DFT results

1. Co-Ga compound CoGa₃ [P4/mmm, tetragonal]: PET-OMat-S (machine-learned potential) formation energy -0.09 eV per atom [measured: CoGa3 (P42/mnm): formation enthalpy = -118 kJ/mol (by high-temperature direct synthesis calorimetry)]
2. AuSiP [Cc, monoclinic]: r2SCAN+D4 formation energy -0.25 eV per atom
3. titanium molybdenum boride (Ti₂MoB₆) [P6/mmm, hexagonal]: r²SCAN formation energy -0.86 eV per atom
4. B2 YMg [Pm-3m]: r²SCAN formation energy -0.13 eV per atom [measured: formation enthalpy = -25.3 kJ/mol, or -0.131 eV per atom (by calorimetry)]
5. calcium hafnium fluoride (CaHfF₆) [Cmcm, orthorhombic]: HSE06 formation energy -4.01 eV per atom
6. Mn3Fe2WO9 [P63cm]: r²SCAN formation energy -1.95 eV per atom
7. 3R-CaSi₂: r²SCAN formation energy -0.43 eV per atom [measured: CaSi2 (6-layer polytype, R-3m): formation enthalpy = -113.4 kJ/mol (powder, 298 K, Knudsen effusion mass spectrometry and microbalance)]
8. NbSe2I2 [P-1]: r2SCAN+rVV10 formation energy -0.68 eV per atom
9. mercury zinc telluride (HgZnTe₂) [P4̄m2, tetragonal]: LDA formation energy -0.25 eV per atom
10. rubidium gallium hydride (RbGaH₄) [F4̄3m, cubic]: PBEsol formation energy -0.19 eV per atom
11. magnesium chromium niobium oxide (MgCrNb₂O₆) [R3, rhombohedral]: r²SCAN formation energy -2.54 eV per atom
12. Ni2Sb3Te [R-3]: r²SCAN formation energy -0.14 eV per atom
13. zinc-blende CdSe [F4̄3m, cubic]: SCAN formation energy -0.69 eV per atom [measured: CdSe (α, P63mc): formation enthalpy = -143.8 kJ/mol (298.15 K, second law evaluation, transpiration vapour pressure)]
14. Be-Al compound Be₂Al [P6₃/mmc, hexagonal]: r²SCAN formation energy 0.06 eV per atom
15. Mo-Re compound Mo₅Re₃ [P4̄m2, tetragonal]: r²SCAN formation energy 0.01 eV per atom
16. Cs3KCdSe3 [P31c]: r2SCAN+rVV10 formation energy -1.20 eV per atom
17. silver bismuth tin selenide (AgBiSnSe₃) [C2/m, monoclinic]: r²SCAN formation energy -0.34 eV per atom
18. calcium iodide (CaI₂) [Pbcn, orthorhombic]: r2SCAN+rVV10 formation energy -1.81 eV per atom [measured: CaI2 (P-3m1): formation enthalpy = -127.8 kcal/mol]
19. Rb₄Pb₃P₄S₁₅ [P1, triclinic]: PBEsol formation energy -0.66 eV per atom
20. W₃MoSe₃Te₅ [Pm, monoclinic]: LDA formation energy -0.30 eV per atom
21. Rb6W2MoO12 [Fddd]: r²SCAN formation energy -2.32 eV per atom
22. thulium iron oxide (TmFeO₃) [Pnma, orthorhombic]: HSE06 formation energy -2.79 eV per atom
23. cadmium manganese oxide (CdMn₄O₅) [I4̄, tetragonal]: PBE+U formation energy -1.86 eV per atom
24. BiPt3Se5 [R3]: r²SCAN formation energy -0.40 eV per atom